Compound  Symmetry  Case  Theory  Remark  Result  expt.
triclinic aluminum vanadate  P-1  XPS Al 2p signal, reference: aluminium, in space group 225  r2SCAN  -  BE relative to the VBM 71.95 eV; shift in binding energy -0.75 eV; core-level shift in the initial-state approximation -2.93 eV; final-state contribution to the core-level shift 2.18 eV  -
rhombohedral HfPt4Al3  R-3m  -  r2SCAN  -  Hf 5d partial density of states at the Fermi level per eV per Hf atom 0.70; Pt 5d partial density of states at the Fermi level per eV per Pt atom 0.21; Al 3p partial density of states at the Fermi level per eV per Al atom 0.18  -
AgAu3Al  P21/c  -  r2SCAN  -  average partial charge on silver by Bader partitioning 0.17 e; average partial charge on gold by Bader partitioning -0.71 e; average partial charge on aluminum by Bader partitioning 1.97 e  -
orthorhombic Ni5Ir2Ga  Fmmm  -  r2SCAN  -  ε_2^inter(3 eV) 15; ε_2^inter(5 eV) 5.7  -
monoclinic BaPdIO6  C2  -  r2SCAN  -  magnetic transition temperature (MFA) 21 K; Weiss temperature -18 K  -
rhombohedral K4Y3SbSe8  R-3m  -  r²SCAN+rVV10  -  nearest-neighbour Y–Se distance 2.88 Å; nearest-neighbour Sb–Se distance 2.89 Å; nearest-neighbour K–Se distance 3.27 Å  -
hexagonal LaB4C4  P-6m2  -  HSE06  -  near-Fermi-level density of states (DOS, window half-width ≈ 0.2 eV) 0.293 states/eV per atom  -
alpha-CrPO4-type SrCo2Fe(PO4)3  -  -  r²SCAN+U  -  hull distance 0.0 meV atom⁻¹; theoretical density 3.99 g/cm3  -
rhombohedral Na8UO6  R-3  600 K  r²SCAN+rVV10  -  κ_lat 2.1 W m-1 K-1; isotopically pure lattice thermal conductivity 2.1 W m-1 K-1; κ_lat (grain size 100 nm) 1.7 W m-1 K-1; thermal diffusivity of the lattice 0.88 mm²/s; isochoric heat capacity per unit volume 2.35 MJ/(m³ K); mode-heat-capacity-weighted average anharmonic linewidth as a percentage of frequency 7.5  -
ScIn3GaN5  Imm2  -  vdW-DF2  -  effective mass of electrons 0.11 m0  -
AgF  Pm-3m  -  r2SCAN  -  interband threshold energy E_ib 1.40 eV; solar absorptance of an opaque sample 84 %; visible light transmittance of a 10 nm film 83 %; avg. Im ε_inter for λ from 800 to 2500 nm 0.47  -
tetragonal Li2SiN2  I4/mmm  -  PBEsol  -  lowest optical phonon frequency at Γ (imaginary shown as negative) 219.8 cm^-1; one-third of the trace of the high-frequency dielectric tensor 4.514; n_∞ (orientational average) 2.124  -
Ca2Ni3CuSi2  P3m1  -  r2SCAN  -  rigidity modulus 44.8 GPa; Young's modulus E 114 GPa; ν 0.28; theoretical density 4.60 g/cm3; bulk modulus B 80.9 GPa; universal anisotropy index (5G_V/G_R + K_V/K_R − 6) 2.1  -
tetragonal TaTiMoPd  P4mm  shear strain of +1.5% between the [100] and [001] directions  PET-MAD-S 1.6 (machine-learned potential)  -  total energy per atom referenced to zero strain 0.796 meV atom⁻¹; shear component of the stress tensor 0.965 GPa  -
triclinic Ga2CrS4  P-1  -  r²SCAN+rVV10  -  hull distance 62 meV atom⁻¹; energy of cohesion 4.00 eV/atom; theoretical density 3.77 g/cm3  Ga2CrS4 (spinel, Fd-3m): density = 4.31 g/cm³ (X-ray density)
chalcopyrite CdGeAs2  I-42d  on the r2SCAN+rVV10 structure  r²SCAN+rVV10 with independent particles and G0W0's gap, where absorption reaches 1 per μm  -  theoretical optical gap 0.68 eV  band gap = 0.53 eV (0 K)
amorphous Fe0.56Co0.27B0.17  -  -  r2SCAN  a learned potential made the glass  density (d) 7.693 g/cm3; average coordination number 12.27; mean bond distance 2.476 Å; ΔE_f 0.027 eV/atom  -
orthorhombic PtOF2  Pca2_1  nickel on the platinum site  HSE06  further charges may be stable  ε(-/2-) − E_v 2.14 eV; E_c − ε(-/2-) 0.27 eV  -
monoclinic NiSnSbO6  C2/c  -  r²SCAN+U  -  occupation n_5s per Sb atom 0.7; band center ε_5s − E_VBM of occupied Sb states -8.06 eV; occupation n_5p per Sb atom 1.0; band center ε_5p − E_VBM of occupied Sb states -4.56 eV; occupation n_2p per O atom 5.0; band center ε_2p − E_VBM of occupied O states -2.65 eV  -
K5Na3Mo4O16  P1  Na vacancy, site 1a at 0.34 0.67 0.68, in the growth that favours it most  r²SCAN with HSE06 band edges  -  formation energy with the Fermi level at midgap 0.62 eV  -
tetragonal WMo2Cr  P4mm  -  r2SCAN  -  V/N 14.7 Å³ per atom  -
LiAcFeH6  P3m1  -0.5% uniaxial strain along [0001]  PBEsol  -  effective mass of electrons 0.85 m0  -
w-aluminum nitride  -  -  r2SCAN  without LO-TO splitting  top zone-centre optical mode 740 cm^-1  AlN (F-43m): highest zone-centre phonon = 646 cm⁻¹ (film, infrared spectroscopic ellipsometry)
tetragonal LaCrAsO  P4/nmm  -  r2SCAN  metallic, and in good metals electrons carry most of the heat  κ_e at 300 K (Wiedemann–Franz, PBEsol) 8.1 W m-1 K-1; B/G ratio 2.14; speed of sound (longitudinal) 4.54 km s⁻¹; shear-wave speed c_s 2.44 km s⁻¹; mean acoustic wave velocity 2.72 km s⁻¹; Debye temperature θ_D 304 K; lower limit of lattice thermal conductivity 0.74 W m-1 K-1  -
tetragonal NbTiPt6  P4/mmm  -  r2SCAN  -  near-Fermi-level density of states (DOS, window half-width ≈ 0.2 eV) 1.019 states/eV per atom  -
monoclinic BaAgBiSe3  P2_1/m  (010)-oriented surface, 8.5-Å-thick slab  r2SCAN  -  surface IP 4.98 eV  -
tetragonal Zn2SiS4  I-42m  -  HSE06  -  electronic part of the relative permittivity (ε_el) 4.90; index of refraction 2.21; refractive index anisotropy (Δn) 0.017; optical reflectivity at photon energies below E_g 0.143; α_el 19.5 Å³ per formula unit  -
rock salt magnesium oxide  -  gallium on the magnesium site  HSE06  further charges may be stable  ε(+/-) − E_v 5.66 eV; E_c − ε(+/-) 0.88 eV  -
monoclinic NbWGaC  Pm  -  MS2  -  near-Fermi-level density of states (DOS, window half-width ≈ 0.2 eV) 0.452 states/eV per atom  -
ThNi2P2  P4/nmm  -  r²SCAN+rVV10  -  theoretical density 9.12 g/cm3; E_compound − E_competing phases 35 meV atom⁻¹; energy of cohesion 5.75 eV/atom; density of states at the Fermi energy 0.43 per eV per atom  -
trigonal TaV2SiC4  P3m1  -  PBEsol  without LO-TO splitting  top zone-centre optical mode 737 cm^-1  -
monoclinic CsInSb  C2/m  -  r²SCAN+rVV10  -  band center ε_5s − E_VBM of occupied Sb states -8.98 eV; occupation n_5p per Sb atom 3.9; band center ε_5p − E_VBM of occupied Sb states -2.11 eV  -